Calculated properties

According to r2SCAN+rVV10, C$_{9}$H$_{3}$FMn$_{2}$O$_{6}$ in C2/c has a ∂E$_{g}$/∂p of -164 meV/GPa, a calculated hydrostatic deformation potential of the gap (dE_g/dlnV) of 4.63 eV, a calculated change in the smallest direct energy gap per unit volumetric strain of 4.59 eV, a d ln M/d ln V of 0.04 and a bulk modulus under hydrostatic loading of 28.3 GPa.

According to r2SCAN+rVV10, BaBi2O4 in R-3m has a ∂E$_{g}$/∂p of -51.4 meV/GPa, a calculated hydrostatic deformation potential of the gap (dE_g/dlnV) of 2.60 eV, a calculated change in the smallest direct energy gap per unit volumetric strain of 3.30 eV and a bulk modulus under hydrostatic loading of 50.5 GPa.

According to r2SCAN, Sr2NiN2 in I4/mmm has a ∂E$_{g}$/∂p of -1.9 meV/GPa, a calculated hydrostatic deformation potential of the gap (dE_g/dlnV) of 0.15 eV, a calculated change in the smallest direct energy gap per unit volumetric strain of 0.16 eV, a d ln M/d ln V of 0.17 and a bulk modulus under hydrostatic loading of 76.5 GPa.

At the r2SCAN level, BiCsO$_{2}$ in C2/c shows a ∂E$_{g}$/∂p of -23.8 meV/GPa, a calculated hydrostatic deformation potential of the gap (dE_g/dlnV) of 0.45 eV, a calculated change in the smallest direct energy gap per unit volumetric strain of 0.48 eV and a bulk modulus under hydrostatic loading of 19.1 GPa.

According to r2SCAN+rVV10, C5H6O4S3 in C2/c has a ∂E$_{g}$/∂p of -101 meV/GPa, a calculated hydrostatic deformation potential of the gap (dE_g/dlnV) of 1.78 eV and a bulk modulus under hydrostatic loading of 17.6 GPa.

According to r2SCAN+rVV10, C$_{12}$H$_{12}$CdCl$_{2}$N$_{2}$ in C2/c has a ∂E$_{g}$/∂p of -122 meV/GPa, a calculated hydrostatic deformation potential of the gap (dE_g/dlnV) of 1.80 eV, a calculated change in the smallest direct energy gap per unit volumetric strain of 2.04 eV and a bulk modulus under hydrostatic loading of 14.8 GPa.

At the r2SCAN+rVV10 level, RbAlN$_{4}$H$_{8}$ in P4/n shows a ∂E$_{g}$/∂p of 224 meV/GPa, a calculated hydrostatic deformation potential of the gap (dE_g/dlnV) of -4.26 eV, a calculated change in the smallest direct energy gap per unit volumetric strain of -4.27 eV and a bulk modulus under hydrostatic loading of 19.0 GPa.

At the r2SCAN+U level, CdCoAsO$_{5}$H in Pnma shows a ∂E$_{g}$/∂p of -22.2 meV/GPa, a calculated hydrostatic deformation potential of the gap (dE_g/dlnV) of 2.07 eV, a calculated change in the smallest direct energy gap per unit volumetric strain of 2.02 eV, a d ln M/d ln V of 0.00 and a bulk modulus under hydrostatic loading of 93.2 GPa.

At the r2SCAN+rVV10 level, C$_{12}$H$_{24}$N$_{3}$O$_{12}$Tb in R3 (remark: 4f levels left out) shows a ∂E$_{g}$/∂p of -82.0 meV/GPa, a calculated hydrostatic deformation potential of the gap (dE_g/dlnV) of 1.59 eV, a calculated change in the smallest direct energy gap per unit volumetric strain of 1.12 eV and a bulk modulus under hydrostatic loading of 19.3 GPa.

According to r2SCAN, MgZnSeS in P3m1 has a ∂E$_{g}$/∂p of 69.0 meV/GPa, a calculated hydrostatic deformation potential of the gap (dE_g/dlnV) of -4.26 eV, a calculated change in the smallest direct energy gap per unit volumetric strain of -4.26 eV and a bulk modulus under hydrostatic loading of 61.7 GPa.

At the r2SCAN+U level, VSrF$_{6}$ in P-1 shows a ∂E$_{g}$/∂p of -12.2 meV/GPa, a calculated hydrostatic deformation potential of the gap (dE_g/dlnV) of 0.60 eV, a calculated change in the smallest direct energy gap per unit volumetric strain of 0.56 eV, a d ln M/d ln V of 0.03 and a bulk modulus under hydrostatic loading of 49.4 GPa.

At the r2SCAN level, BaNbO2(AsO4) in P21/c shows a ∂E$_{g}$/∂p of -9.6 meV/GPa, a calculated hydrostatic deformation potential of the gap (dE_g/dlnV) of 0.57 eV, a calculated change in the smallest direct energy gap per unit volumetric strain of 0.29 eV and a bulk modulus under hydrostatic loading of 59.0 GPa.

According to r2SCAN+rVV10, ScAs$_{3}$S$_{6}$ in P2$_{1}$/m has a ∂E$_{g}$/∂p of -26.1 meV/GPa, a calculated hydrostatic deformation potential of the gap (dE_g/dlnV) of 0.60 eV, a calculated change in the smallest direct energy gap per unit volumetric strain of 0.59 eV and a bulk modulus under hydrostatic loading of 23.0 GPa.

At the r2SCAN+U level, FeF3 in Fd-3m shows a ∂E$_{g}$/∂p of -6.7 meV/GPa, a calculated hydrostatic deformation potential of the gap (dE_g/dlnV) of 0.40 eV, a calculated change in the smallest direct energy gap per unit volumetric strain of 0.32 eV, a d ln M/d ln V of 0.02 and a bulk modulus under hydrostatic loading of 58.9 GPa. When FeF3 (R-3c) is measured, the bulk modulus is 12 GPa (powder, high-pressure energy-dispersive X-ray diffraction).

According to r2SCAN+rVV10, La$_{2}$CaSe$_{4}$ in Fd-3m has a ∂E$_{g}$/∂p of -31.8 meV/GPa, a calculated hydrostatic deformation potential of the gap (dE_g/dlnV) of 1.49 eV, a calculated change in the smallest direct energy gap per unit volumetric strain of 1.18 eV and a bulk modulus under hydrostatic loading of 46.9 GPa.

At the r2SCAN level, scandium orthoniobate (ScNbO$_{4}$) in Cmmm shows a ∂E$_{g}$/∂p of 6.8 meV/GPa, a calculated hydrostatic deformation potential of the gap (dE_g/dlnV) of -1.33 eV, a calculated change in the smallest direct energy gap per unit volumetric strain of -1.38 eV and a bulk modulus under hydrostatic loading of 196 GPa.

According to r2SCAN+rVV10, Bi14PdBr16 in P-1 has a ∂E$_{g}$/∂p of -62.2 meV/GPa, a calculated hydrostatic deformation potential of the gap (dE_g/dlnV) of 1.14 eV, a calculated change in the smallest direct energy gap per unit volumetric strain of 1.21 eV and a bulk modulus under hydrostatic loading of 18.3 GPa.

According to r2SCAN, LaPtF7 in P21/c has a ∂E$_{g}$/∂p of 27.0 meV/GPa, a calculated hydrostatic deformation potential of the gap (dE_g/dlnV) of -1.02 eV, a calculated change in the smallest direct energy gap per unit volumetric strain of -1.03 eV and a bulk modulus under hydrostatic loading of 37.6 GPa.

At the r2SCAN+rVV10 level, C$_{7}$H$_{9}$N$_{2}$NaO$_{6}$ in P-1 shows a ∂E$_{g}$/∂p of -77.7 meV/GPa, a calculated hydrostatic deformation potential of the gap (dE_g/dlnV) of 1.73 eV, a calculated change in the smallest direct energy gap per unit volumetric strain of 1.65 eV and a bulk modulus under hydrostatic loading of 22.3 GPa.

According to r2SCAN, rubidium lanthanum tungstate (RbLaW$_{2}$O$_{8}$) in C2/m has a ∂E$_{g}$/∂p of 14.1 meV/GPa, a calculated hydrostatic deformation potential of the gap (dE_g/dlnV) of -1.31 eV, a calculated change in the smallest direct energy gap per unit volumetric strain of -0.96 eV and a bulk modulus under hydrostatic loading of 93.0 GPa.

According to r2SCAN+rVV10, HfPbTl$_{2}$S$_{4}$ in C2/c has a ∂E$_{g}$/∂p of -52.0 meV/GPa, a calculated hydrostatic deformation potential of the gap (dE_g/dlnV) of 2.54 eV, a calculated change in the smallest direct energy gap per unit volumetric strain of 1.26 eV and a bulk modulus under hydrostatic loading of 48.8 GPa.

At the r2SCAN level, arsenopyrite-type RuSbS shows a ∂E$_{g}$/∂p of 7.3 meV/GPa, a calculated hydrostatic deformation potential of the gap (dE_g/dlnV) of -1.04 eV, a calculated change in the smallest direct energy gap per unit volumetric strain of -2.43 eV and a bulk modulus under hydrostatic loading of 143 GPa.

At the r2SCAN+rVV10 level, C₆H₄AgN₅ in P1̄ shows a ∂E$_{g}$/∂p of -60.9 meV/GPa, a calculated hydrostatic deformation potential of the gap (dE_g/dlnV) of 0.91 eV, a calculated change in the smallest direct energy gap per unit volumetric strain of 0.85 eV and a bulk modulus under hydrostatic loading of 14.9 GPa.

At the r2SCAN+rVV10 level, C$_{8}$H$_{18}$N$_{3}$OP in P-1 shows a ∂E$_{g}$/∂p of 297 meV/GPa, a calculated hydrostatic deformation potential of the gap (dE_g/dlnV) of -3.36 eV, a calculated change in the smallest direct energy gap per unit volumetric strain of -3.43 eV and a bulk modulus under hydrostatic loading of 11.3 GPa.

According to r2SCAN+U, V$_{3}$CaO$_{8}$ in C2/m has a ∂E$_{g}$/∂p of -15.8 meV/GPa, a calculated hydrostatic deformation potential of the gap (dE_g/dlnV) of 0.97 eV, a calculated change in the smallest direct energy gap per unit volumetric strain of 0.23 eV, a d ln M/d ln V of 0.16 and a bulk modulus under hydrostatic loading of 61.3 GPa.

According to r2SCAN, RuEu$_{2}$H$_{6}$ in Fm-3m has a ∂E$_{g}$/∂p of -14.7 meV/GPa, a calculated hydrostatic deformation potential of the gap (dE_g/dlnV) of 0.83 eV, a calculated change in the smallest direct energy gap per unit volumetric strain of 0.76 eV, a d ln M/d ln V of 0.02 and a bulk modulus under hydrostatic loading of 56.5 GPa.

At the r2SCAN level, potassium hexahydridoplatinate(IV) (K$_{2}$PtH$_{6}$) in Fm-3m shows a ∂E$_{g}$/∂p of -52.1 meV/GPa, a calculated hydrostatic deformation potential of the gap (dE_g/dlnV) of 0.95 eV, a calculated change in the smallest direct energy gap per unit volumetric strain of 0.91 eV and a bulk modulus under hydrostatic loading of 18.3 GPa.

According to r2SCAN, BaGa2O3S in Imm2 has a ∂E$_{g}$/∂p of 28.9 meV/GPa, a calculated hydrostatic deformation potential of the gap (dE_g/dlnV) of -2.02 eV, a calculated change in the smallest direct energy gap per unit volumetric strain of -1.36 eV and a bulk modulus under hydrostatic loading of 69.7 GPa.

At the r2SCAN level, AuLaN in I4/mmm shows a ∂E$_{g}$/∂p of -13.9 meV/GPa, a calculated hydrostatic deformation potential of the gap (dE_g/dlnV) of 1.23 eV, a calculated change in the smallest direct energy gap per unit volumetric strain of 0.68 eV and a bulk modulus under hydrostatic loading of 88.2 GPa.

According to r2SCAN+rVV10, In$_{2}$AgSbTe$_{2}$ in I-4m2 has a ∂E$_{g}$/∂p of 65.1 meV/GPa, a calculated hydrostatic deformation potential of the gap (dE_g/dlnV) of -2.91 eV, a calculated change in the smallest direct energy gap per unit volumetric strain of -2.91 eV and a bulk modulus under hydrostatic loading of 44.7 GPa.

According to r2SCAN+rVV10, V3WSe8 in Cm has a ∂E$_{g}$/∂p of -67.2 meV/GPa, a calculated hydrostatic deformation potential of the gap (dE_g/dlnV) of 2.29 eV, a calculated change in the smallest direct energy gap per unit volumetric strain of 0.29 eV, a d ln M/d ln V of 0.87 and a bulk modulus under hydrostatic loading of 34.1 GPa.

According to r2SCAN, Sr$_{4}$GaCN$_{5}$ in P2$_{1}$/c has a ∂E$_{g}$/∂p of 81.3 meV/GPa, a calculated hydrostatic deformation potential of the gap (dE_g/dlnV) of -4.90 eV, a calculated change in the smallest direct energy gap per unit volumetric strain of -4.88 eV and a bulk modulus under hydrostatic loading of 60.2 GPa.